With r2SCAN, we obtain for NaTaSiO5 in #15 an atomic volume of 12.2 Å³/atom.
Calculations on ordered LiCdP0.5Sb0.5 in #160 with TM yield an atomic volume of 21.2 Å³/atom.
With r2SCAN, we obtain for FePd6Cu intermetallic in #123 an atomic volume of 14.3 Å³/atom.
With r2SCAN, we obtain for the strontium molybdenum nitride SrMoN2 in #33 an atomic volume of 17.0 Å³/atom.
With MACE-MPA-0 (machine-learned potential), we obtain for ordered Zr0.5Ti0.5VO4 in #1 an atomic volume of 11.1 Å³/atom.
Calculations on Hg2Mg4SeTe5 in #156 with r2SCAN yield an atomic volume of 33.3 Å³/atom.
With r2SCAN, we obtain for the manganese ruthenium rhodium silicide MnRuRhSi in #216 an atomic volume of 12.9 Å³/atom.
With vdW-DF3-opt1, we obtain for Ca3Mg intermetallic in #221 an atomic volume of 34.7 Å³/atom.
With PBEsol, we obtain for Ta2NbNiP2S2 in #160 an atomic volume of 15.0 Å³/atom.
With r2SCAN, we obtain for Ta6NiGa2 intermetallic in #189 an atomic volume of 16.5 Å³/atom.
Calculations on CsIF2 in P63/mmc with r2SCAN yield an atomic volume of 33.0 Å³/atom.
Calculations on a disordered solid solution of Sr1.25Ca3.75Si3 in #140 with r2SCAN yield an atomic volume of 28.3 Å³/atom.
Calculations on ordered Sn0.75Ge0.25Te in #160 with r2SCAN yield an atomic volume of 31.9 Å³/atom.
With r2SCAN, we obtain for A-type Y2O3 in #164 an atomic volume of 13.5 Å³/atom. As measured, Y2O3 (Ia-3) has a volume of 14.87 Å³/atom (diffraction).
With r2SCAN, we obtain for the calcium nickel tin carbide Ca2Ni6SnC in #166 (biaxial ε_∥ = +2.4%, (0001) plane) an atomic volume of 15.4 Å³/atom.
Calculations on Bi3SbS6 in #11 with r2SCAN yield an atomic volume of 25.9 Å³/atom.
With r2SCAN, we obtain for Ba8Cu2Ag intermetallic in #12 an atomic volume of 52.0 Å³/atom.
Calculations on the cesium scandium sulfide CsScS2 in #160 with HISS yield an atomic volume of 25.7 Å³/atom.
With r2SCAN, we obtain for the nickel beryllium zinc germanide Ni3Be2ZnGe in #63 an atomic volume of 10.8 Å³/atom.
With r2SCAN+U, we obtain for CaMn3(CO3)4 in #155 an atomic volume of 11.1 Å³/atom.
With r2SCAN, we obtain for hexagonal Laves phase YOs2 an atomic volume of 17.9 Å³/atom.
Calculations on ErCu4Ag in F-43m with r2SCAN yield an atomic volume of 14.5 Å³/atom.
Calculations on AlInGa2PSb3 in P1 with LDA yield an atomic volume of 27.2 Å³/atom.
With PBEsol, we obtain for the barium erbium oxide Ba2Er2O5 in #12 (biaxial ε_∥ = +1.5%, (010) plane) an atomic volume of 16.9 Å³/atom.